r2SCAN with independent particles and HSE06's gap predicts that Ge3 Hg3 O17 Si5 (P1) has an electronic permittivity by independent particles of 3.07, a spread of the onset of absorption between polarisations of 1.62 eV, a limiting solar efficiency of a film 500 nm thick of 2.7 % and an absorption coefficient at 589 nm of 0.00 per μm. r2SCAN+rVV10 with independent particles and HSE06's gap gives SrTiCl6 (R-3) an electronic permittivity by independent particles of 3.87, a Abbe number of 10.8, a spread of the onset of absorption between polarisations of 0.00 eV, a limiting solar efficiency of a film 500 nm thick of 1.3 % and an absorption coefficient at 589 nm of 0.00 per μm. an independent-particle absorption spectrum (r2SCAN+D4, shifted to HSE06's gap) predicts that Br1 Sb1 Se1 (Pnma) has an electronic permittivity by independent particles of 8.66, a long-wave birefringence by independent particles of 0.407, a long-wave refractive index by independent particles of 2.94 and a calculated height of the onset of absorption above the band gap of 0.35 eV. r2SCAN with independent particles and HSE06's gap gives K2Tl4(CO3)3 (Cm) (gap: HSE06, wavelength: 589, thickness: 500) an electronic permittivity by independent particles of 3.43. r2SCAN+rVV10 with independent particles and HSE06's gap gives O1 Sn1 (Cmcm) (gap: HSE06, wavelength: 589, thickness: 500) an electronic permittivity by independent particles of 4.88. r2SCAN with independent particles and HSE06's gap predicts that tetragonal SnF$_2$ has an electronic permittivity by independent particles of 3.25, a Abbe number of 20.9, a spread of the onset of absorption between polarisations of 0.02 eV and an absorption coefficient at 589 nm of 0.00 per μm. r2SCAN+U with independent particles and r2SCAN+U's gap predicts that Ca1 Li1 O4 V1 (I2$_1$2$_1$2$_1$) (gap: own, wavelength: 589, thickness: 500) has an electronic permittivity by independent particles of 4.11. r2SCAN with independent particles and HSE06's gap gives alpha-PbO2-type SnO$_2$ (Pbcn) (gap: HSE06, wavelength: 589, thickness: 500) an electronic permittivity by independent particles of 3.83. When SnO2 (P42/mnm) is measured, the electronic permittivity is 4.05 (average over crystal directions). PBE with independent particles and HSE06's gap predicts that BaSbSe2I (Cmcm) (gap: HSE06, wavelength: 589, thickness: 500) has an electronic permittivity by independent particles of 7.40. r2SCAN with independent particles and vdW-DF-cx's gap gives BaHgTeSe (Cmc21) an electronic permittivity by independent particles of 9.93 and a spread of the onset of absorption between polarisations of 0.44 eV.